Crystal & Space group & System & Theory & Remark & Result & lab value \\
\hline
rhombohedral CrSiTe₃ & #148 & element: Cr & r2SCAN+U+V & - & mean U by linear response in r2SCAN 6.34 eV; mean V to the ligands by linear response in r2SCAN 0.35 eV & - \\
cubic TaLuBa₂O₆ & #225 & - & DFT (LDA) & without LO-TO splitting & top optical phonon 847 cm⁻¹ & - \\
La2ScPd4Ga3 & P-4m2 & - & DFT-r2SCAN & - & plasma frequency 3.59 eV; rms Fermi velocity 4.00 ×10⁵ m/s; resistivity times mean free path 16.0 ×10⁻¹⁶ Ω m²; lowest plasma frequency 1.72 eV; highest plasma frequency 4.22 eV; resistivity times mean free path along best axis 11.6 ×10⁻¹⁶ Ω m² & - \\
monoclinic ZrO₂ & #14 & fluorine-nitrogen pair (Fᵢ–N_{O}) & DFT-HSE06 & N_O–F_i(0) can rearrange into a lower defect; N_O–F_i can rearrange into a lower defect; F_i can rearrange into a lower defect & binding energy (positive if they attract) (N_O(+1) + F_i(-1) → N_O–F_i(0)) 1.32 eV & - \\
Ba3SrZn2W2O12 & R3m & - & DFT-HSE06 & - & energy of formation -2.50 eV per atom & - \\
Pb3As4 & P-43m & - & DFT-PBEsol & - & Poisson's ratio (Hill average) 0.297; longitudinal speed of sound in a polycrystal 2.460 km/s; transverse speed of sound in a polycrystal 1.322 km/s; elastic Debye temperature 143.7 K & - \\
monoclinic CdCu₂SiTeS₃ & #8 & - & DFT-r2SCAN & - & vibrational free energy (50 K) 36 meV/atom; vibrational free energy (100 K) 32 meV/atom; vibrational free energy (200 K) 12 meV/atom; vibrational free energy (298 K) -17 meV/atom; vibrational free energy (600 K) -150 meV/atom; vibrational free energy (1000 K) -384 meV/atom & - \\
hexagonal RuCo₃ & #194 & 99Ru Mössbauer spectrum & DFT-r2SCAN & - & isomer shift against Ru metal (Ru) -0.12 mm/s; quadrupole coupling (Ru) -0.07 mm/s; field gradient Vzz (Ru) -0.87 ×10²¹ V/m²; field gradient's asymmetry (Ru) 0.00 & - \\
orthorhombic AlIn₂As₃ & #36 & - & r2SCAN+rVV10 & - & energy of formation -0.43 eV per atom & - \\
tetragonal TaLiNa₂S₄ & #111 & -2% [100] uniaxial strain & DFT-PBEsol & - & lowest optical phonon at the zone centre (negative if imaginary) 35.78 cm⁻¹ & - \\
cubic CoTaGe & #216 & substitutional iridium impurity at the cobalt site, 1 out of 8 & DFT-HSE06 & - & substitution energy -0.83 eV & - \\
Sr2CuO4 & I4/mmm & at 4 GPa & DFT-HSE06 & - & lowest optical phonon at the zone centre (negative if imaginary) 129.7 cm⁻¹ & - \\
triclinic C₁₄H₁₂N₂O₄ & #2 & - & rVV10 & - & volume 9.2 Å³ per atom & volume 9.71 Å³/atom (173 K, diffraction) \\
trigonal HfSrTeO₆ & #163 & electrons & r2SCAN + spin-orbit coupling & - & Seebeck coefficient at 900 K (doping 1e+18 per cm³) -624 μV/K; Seebeck coefficient at 900 K (doping 1e+19 per cm³) -427 μV/K; Seebeck coefficient at 900 K (doping 1e+20 per cm³) -238 μV/K; Seebeck coefficient at 900 K (doping 1e+21 per cm³) -85 μV/K & - \\
monoclinic IrSiS & #14 & electrons & r2SCAN + spin-orbit coupling & The undoped crystal's own electrons and holes change the coefficient by 10 μV/K or more up to 10¹⁸ per cm³ at 900 K, and the second set's often at heavier doping and lower temperature too. Those values hang on the gap, and on giving electrons and holes the same relaxation time. r2SCAN usually makes a gap too narrow. HSE06 gives these bands a gap of 1.75 eV & Seebeck coefficient at 900 K (doping 1e+18 per cm³) -692 μV/K; Seebeck coefficient at 900 K (doping 1e+19 per cm³) -548 μV/K; Seebeck coefficient at 900 K (doping 1e+20 per cm³) -351 μV/K; Seebeck coefficient at 900 K (doping 1e+21 per cm³) -159 μV/K & - \\
SrBi₂Ta₂O₉(100) [Cmc2₁] grown on Ge(100) [Fd-3m] & - & - & r2SCAN+rVV10 & - & work of separation 1.31 J/m²; shortest distance across 1.84 Å; interface dipole 0.89 eV & - \\
tetragonal Zn₂CuZr₃ & #99 & - & MACE-MPA-0 (machine-learned potential) & without LO-TO splitting & top optical phonon 166 cm⁻¹ & - \\
rhombohedral BiBa₄O₆ & #167 & - & DFT-r2SCAN & - & elastic constant (C11) 111 GPa; elastic constant (C12) 55.3 GPa; elastic constant (C13) 50.0 GPa; elastic constant (C33) 172 GPa; elastic constant (C44) 34.0 GPa; elastic constant (C14) 3.5 GPa & - \\
hexagonal MnK₆Te₄ & #186 & - & DFT-HSE06 & - & electronic permittivity 3.80; refractive index 1.95; birefringence 0.029; reflectance below the gap 0.104; electronic polarisability 49.1 Å³ per formula unit & - \\
InGaAs2 & I-42d & neutral As vacancy, As-rich & r2SCAN+rVV10 & - & unrelaxed formation energy 3.38 eV & - \\
triclinic C₁₂H₁₉Cl₃O₃Si₂ & #2 & - & DFT-HSE06 & - & calculated least direct gap 4.96 eV; calculated band gap with spin-orbit coupling 4.93 eV & - \\
BiI3 on PtSeTe & - & - & r2SCAN+rVV10 & - & binding energy 10.83 meV/Å²; spacing 3.838 Å; interface dipole 0.004 eV & - \\
half-Heusler NiTiSb & - & - & DFT-r2SCAN & - & magnon bandwidth 86 meV; slowest magnon speed 28 km/s & - \\
Ca13La3O14 & P4mm & - & DFT-r2SCAN & the magnetic order is undecided & net moment 0.00 μB per atom & - \\
rhombohedral Au₅MnY₃ & #148 & - & r2SCAN+rVV10 & - & energy of formation -0.81 eV per atom & - \\
a-Zn₀.₈Ba₀.₂O/4H-SiC interface & - & - & r2SCAN with hybrid band edges & a learned potential made the glass & hole barrier 1.981 eV & - \\
trigonal ZnCaO₂ & #152 & electrons & r2SCAN + spin-orbit coupling & - & Seebeck coefficient at 300 K (doping 1e+18 per cm³) -376 μV/K; Seebeck coefficient at 300 K (doping 1e+19 per cm³) -188 μV/K; Seebeck coefficient at 300 K (doping 1e+20 per cm³) -56 μV/K & - \\
tetragonal Al₄ZnPd₃Sr₂ & #115 & - & DFT-r2SCAN & - & volume 20.2 Å³ per atom & - \\
F-43m InP(110) on Fm-3m GeTe(110) & - & - & r2SCAN+rVV10 with HSE06 band edges & - & valence offset (film less substrate) -1.24 eV; conduction offset (film less substrate) -0.140 eV & - \\
monoclinic VNaO₂F₂ & #4 & - & DFT-r2SCAN & signs depend on the cell's orientation & Pockels coefficient (r63) -0.71 pm/V; Pockels coefficient (r41) -0.38 pm/V & - \\
diamond(110)–Pd₅B₂ interface & - & - & r2SCAN with HSE06 band edges & this method failed its lab check & electron barrier 4.31 eV; hole barrier 0.99 eV & - \\
orthorhombic PtPdLaCa & #38 & - & DFT-r2SCAN & - & states at Fermi level with spin-orbit coupling 0.55 per eV per atom & - \\